For Sc, the ionization potential is 6.56 eV.

What is the ionization potential of Ti? It is 6.83 eV.

The ionization potential of V is 6.75 eV.

The ionization potential of the Cr atom is 6.77 eV.

The ionization potential of the Mn atom is 7.43 eV.

What is the ionization potential of Fe? It is 7.90 eV.

In the gas phase, Co has an ionization potential of 7.88 eV as a free atom.

For Ni, the ionization potential is 7.64 eV.

Cu has an ionization potential of 7.73 eV.

What is the ionization potential of Zn? It is 9.39 eV.